Compound & Space group & System & Theory & Result & experiment \\
\hline
BaN₂ & I4/mmm & - & PET-OMAD-S (machine-learned potential) & lowest optical phonon frequency at Γ (imaginary shown as negative) 218.9 cm⁻¹; directionally averaged linear coefficient of thermal expansion (CTE) at room temperature 10.14 10⁻⁶/K; α_⊥c(300 K) 9.504 10⁻⁶/K; linear thermal expansivity along c at room temperature 11.41 10⁻⁶/K; Grüneisen γ(300 K) 0.977; constant-pressure heat capacity at room temperature 62.04 J/(mol K) & - \\
IrSb & P63/mmc & - & PBEsol & lowest optical phonon frequency at Γ (imaginary shown as negative) 50.82 cm⁻¹; directionally averaged linear coefficient of thermal expansion (CTE) at room temperature 9.015 10⁻⁶/K; α_⊥c(300 K) 14.13 10⁻⁶/K; linear thermal expansivity along c at room temperature -1.220 10⁻⁶/K; Grüneisen γ(300 K) 2.318; constant-pressure heat capacity at room temperature 49.86 J/(mol K) & - \\
SnTa₂ & I4/mmm & - & PET-OMAD-S (machine-learned potential) & lowest optical phonon frequency at Γ (imaginary shown as negative) 134.2 cm⁻¹; directionally averaged linear coefficient of thermal expansion (CTE) at room temperature 7.631 10⁻⁶/K; α_⊥c(300 K) 2.998 10⁻⁶/K; linear thermal expansivity along c at room temperature 16.90 10⁻⁶/K; Grüneisen γ(300 K) 1.845; constant-pressure heat capacity at room temperature 73.14 J/(mol K) & - \\
VB₂ & R3̄m & - & PBEsol & lowest optical phonon frequency at Γ (imaginary shown as negative) 394.4 cm⁻¹; directionally averaged linear coefficient of thermal expansion (CTE) at room temperature 4.723 10⁻⁶/K; α_⊥c(300 K) 4.416 10⁻⁶/K; linear thermal expansivity along c at room temperature 5.336 10⁻⁶/K; Grüneisen γ(300 K) 1.124; constant-pressure heat capacity at room temperature 49.23 J/(mol K) & VB2 (P6/mmm): linear thermal expansion coefficient = 7.6 10⁻⁶/K (300 to 1300 K), linear thermal expansion coefficient = 4.7 10⁻⁶/K (in the basal plane, 300 K, high-temperature X-ray powder diffraction); VB2 (hexagonal, P6/mmm): heat capacity = 48.6 J/(mol K) \\
beta-PbF₂ & - & - & r2SCAN & lowest optical phonon frequency at Γ (imaginary shown as negative) 113.8 cm⁻¹; directionally averaged linear coefficient of thermal expansion (CTE) at room temperature 25.09 10⁻⁶/K; Grüneisen γ(300 K) 2.609; constant-pressure heat capacity at room temperature 74.94 J/(mol K); entropy at 298.15 K 110.10 J/(mol K) & linear thermal expansion coefficient = 29 10⁻⁶/K (cubic, single crystal), Grüneisen parameter = 0.8 (fluorite, low-temperature limit), heat capacity = 74.28 J/(mol K) (fluorite, 300 K), standard entropy = 114.4 J/(mol K) (beta, 298.15 K) \\
AlCdPS & R3m & - & PBEsol & lowest optical phonon frequency at Γ (imaginary shown as negative) 69.11 cm⁻¹; ⟨ε_∞⟩ 7.229; directionally averaged linear coefficient of thermal expansion (CTE) at room temperature 4.050 10⁻⁶/K; Grüneisen γ(300 K) 0.547; constant-pressure heat capacity at room temperature 87.72 J/(mol K); entropy at 298.15 K 112.56 J/(mol K) & - \\
RhZrHf₂ & P4/mmm & - & PET-OMAD-S (machine-learned potential) & lowest optical phonon frequency at Γ (imaginary shown as negative) 84.13 cm⁻¹; directionally averaged linear coefficient of thermal expansion (CTE) at room temperature 11.22 10⁻⁶/K; Grüneisen γ(300 K) 1.886; constant-pressure heat capacity at room temperature 99.16 J/(mol K); entropy at 298.15 K 168.60 J/(mol K) & - \\
Sn & Cmcm & - & r2SCAN & lowest optical phonon frequency at Γ (imaginary shown as negative) 17.50 cm⁻¹; directionally averaged linear coefficient of thermal expansion (CTE) at room temperature 4.599 10⁻⁶/K; Grüneisen γ(300 K) 0.487; constant-pressure heat capacity at room temperature 24.19 J/(mol K); entropy at 298.15 K 44.15 J/(mol K) & Sn (I41/amd): Grüneisen parameter = 2.03; Sn (body-centered tetragonal, I41/amd): linear thermal expansion coefficient = 23 10⁻⁶/K (293 K); Sn (β (white tin), I41/amd): heat capacity = 26.4 J/(mol K) (293 K); Sn (β (white), I41/amd): standard entropy = 51.55 J/(mol K) (298.15 K) \\
pyrite-type RuS₂ & Pa3̄ & under an applied pressure of 9 GPa & PBEsol & lowest optical phonon frequency at Γ (imaginary shown as negative) 188.0 cm⁻¹; directionally averaged linear coefficient of thermal expansion (CTE) at room temperature 4.609 10⁻⁶/K; Grüneisen γ(300 K) 1.384; constant-pressure heat capacity at room temperature 60.54 J/(mol K); entropy at 298.15 K 52.17 J/(mol K) & RuS2 (Pa-3) at ambient pressure: heat capacity = 14.861 cal/(mol K) (298 K); RuS2 (cubic, Pa-3) at ambient pressure: standard entropy = 48 J/(mol K) (298 K) \\
NiAs-type CoSb & P63/mmc & - & PBEsol & lowest optical phonon frequency at Γ (imaginary shown as negative) 155.1 cm⁻¹; directionally averaged linear coefficient of thermal expansion (CTE) at room temperature 9.877 10⁻⁶/K; α_⊥c(300 K) 9.815 10⁻⁶/K; linear thermal expansivity along c at room temperature 10.00 10⁻⁶/K; Grüneisen γ(300 K) 1.843; constant-pressure heat capacity at room temperature 48.72 J/(mol K) & linear thermal expansion coefficient = 12.5 10⁻⁶/K (300 K), heat capacity = 51.2 J/(mol K) (290 to 373 K, mean over 17-100 C) \\
HgP₂ & Pna2₁ & - & PBEsol & lowest optical phonon frequency at Γ (imaginary shown as negative) 41.51 cm⁻¹; ⟨ε_∞⟩ 13.21; directionally averaged linear coefficient of thermal expansion (CTE) at room temperature 8.699 10⁻⁶/K; Grüneisen γ(300 K) 1.051; constant-pressure heat capacity at room temperature 66.63 J/(mol K); entropy at 298.15 K 98.40 J/(mol K) & - \\
δ-AuSn & P63/mmc & - & PBEsol & lowest optical phonon frequency at Γ (imaginary shown as negative) 53.64 cm⁻¹; directionally averaged linear coefficient of thermal expansion (CTE) at room temperature 14.04 10⁻⁶/K; α_⊥c(300 K) 16.49 10⁻⁶/K; linear thermal expansivity along c at room temperature 9.141 10⁻⁶/K; Grüneisen γ(300 K) 2.077; constant-pressure heat capacity at room temperature 50.72 J/(mol K) & heat capacity = 49.41 J/(mol K) (298 K) \\
Al₂CuTa & P4/mmm & - & PET-OMAD-S (machine-learned potential) & lowest optical phonon frequency at Γ (imaginary shown as negative) 106.3 cm⁻¹; directionally averaged linear coefficient of thermal expansion (CTE) at room temperature 14.16 10⁻⁶/K; Grüneisen γ(300 K) 2.376; constant-pressure heat capacity at room temperature 93.32 J/(mol K); entropy at 298.15 K 117.12 J/(mol K) & - \\
GaIrTiMg & F4̄3m & - & PBEsol & lowest optical phonon frequency at Γ (imaginary shown as negative) 156.5 cm⁻¹; directionally averaged linear coefficient of thermal expansion (CTE) at room temperature 10.29 10⁻⁶/K; Grüneisen γ(300 K) 1.956; constant-pressure heat capacity at room temperature 92.36 J/(mol K); entropy at 298.15 K 117.00 J/(mol K); refractive index difference n_e − n_o 0.000 & - \\
CdCaO₂ & R3̄m & - & r2SCAN & lowest optical phonon frequency at Γ (imaginary shown as negative) 136.2 cm⁻¹; directionally averaged linear coefficient of thermal expansion (CTE) at room temperature 11.09 10⁻⁶/K; α_⊥c(300 K) 10.35 10⁻⁶/K; linear thermal expansivity along c at room temperature 12.57 10⁻⁶/K; Grüneisen γ(300 K) 1.649; constant-pressure heat capacity at room temperature 86.96 J/(mol K) & - \\
Mo₂Ti & Fmmm & - & r2SCAN & lowest optical phonon frequency at Γ (imaginary shown as negative) 159.1 cm⁻¹; directionally averaged linear coefficient of thermal expansion (CTE) at room temperature 5.983 10⁻⁶/K; Grüneisen γ(300 K) 1.493; constant-pressure heat capacity at room temperature 71.94 J/(mol K); entropy at 298.15 K 87.00 J/(mol K) & - \\
Sc₂S₃ & C2/c & - & PET-OMAD-S (machine-learned potential) & lowest optical phonon frequency at Γ (imaginary shown as negative) 112.0 cm⁻¹; directionally averaged linear coefficient of thermal expansion (CTE) at room temperature 12.85 10⁻⁶/K; Grüneisen γ(300 K) 1.259; constant-pressure heat capacity at room temperature 113.95 J/(mol K); entropy at 298.15 K 131.30 J/(mol K) & Sc2S3 (Fddd): standard entropy = 29.5 cal/(mol K) (298 K) \\
InTlS₂ & R3m & - & PBEsol & lowest optical phonon frequency at Γ (imaginary shown as negative) 50.59 cm⁻¹; directionally averaged linear coefficient of thermal expansion (CTE) at room temperature 18.06 10⁻⁶/K; α_⊥c(300 K) 10.86 10⁻⁶/K; linear thermal expansivity along c at room temperature 32.47 10⁻⁶/K; Grüneisen γ(300 K) 1.724; constant-pressure heat capacity at room temperature 97.52 J/(mol K) & - \\
SnCu₂MgTe₄ & I4̄2m & - & r2SCAN & lowest optical phonon frequency at Γ (imaginary shown as negative) 47.10 cm⁻¹; directionally averaged linear coefficient of thermal expansion (CTE) at room temperature 8.567 10⁻⁶/K; Grüneisen γ(300 K) 0.934; constant-pressure heat capacity at room temperature 193.36 J/(mol K); entropy at 298.15 K 333.76 J/(mol K) & - \\
thortveitite-type V₂Cd₂O₇ & - & - & r2SCAN & lowest optical phonon frequency at Γ (imaginary shown as negative) 83.16 cm⁻¹; directionally averaged linear coefficient of thermal expansion (CTE) at room temperature 3.584 10⁻⁶/K; Grüneisen γ(300 K) 0.450; constant-pressure heat capacity at room temperature 208.3 J/(mol K); entropy at 298.15 K 250.2 J/(mol K) & heat capacity = 223 J/(mol K) (320 K, differential scanning calorimetry) \\
AlAgO₂ & I4̄2d & - & PET-OMAD-S (machine-learned potential) & lowest optical phonon frequency at Γ (imaginary shown as negative) 66.31 cm⁻¹; directionally averaged linear coefficient of thermal expansion (CTE) at room temperature 4.644 10⁻⁶/K; Grüneisen γ(300 K) 0.680; constant-pressure heat capacity at room temperature 76.04 J/(mol K); entropy at 298.15 K 97.80 J/(mol K) & - \\
VCoGe & F-43m & - & r2SCAN & lowest optical phonon frequency at Γ (imaginary shown as negative) 257.2 cm⁻¹; directionally averaged linear coefficient of thermal expansion (CTE) at room temperature 6.953 10⁻⁶/K; Grüneisen γ(300 K) 1.514; constant-pressure heat capacity at room temperature 67.11 J/(mol K); entropy at 298.15 K 71.73 J/(mol K) & - \\
BiTlMg & F4̄3m & - & PBEsol & lowest optical phonon frequency at Γ (imaginary shown as negative) 55.12 cm⁻¹; directionally averaged linear coefficient of thermal expansion (CTE) at room temperature 22.16 10⁻⁶/K; Grüneisen γ(300 K) 1.840; constant-pressure heat capacity at room temperature 75.57 J/(mol K); entropy at 298.15 K 155.88 J/(mol K) & - \\
PtSrO₃ & Cmcm & - & r2SCAN & lowest optical phonon frequency at Γ (imaginary shown as negative) 106.8 cm⁻¹; directionally averaged linear coefficient of thermal expansion (CTE) at room temperature 6.875 10⁻⁶/K; Grüneisen γ(300 K) 1.292; constant-pressure heat capacity at room temperature 97.70 J/(mol K); entropy at 298.15 K 99.70 J/(mol K) & - \\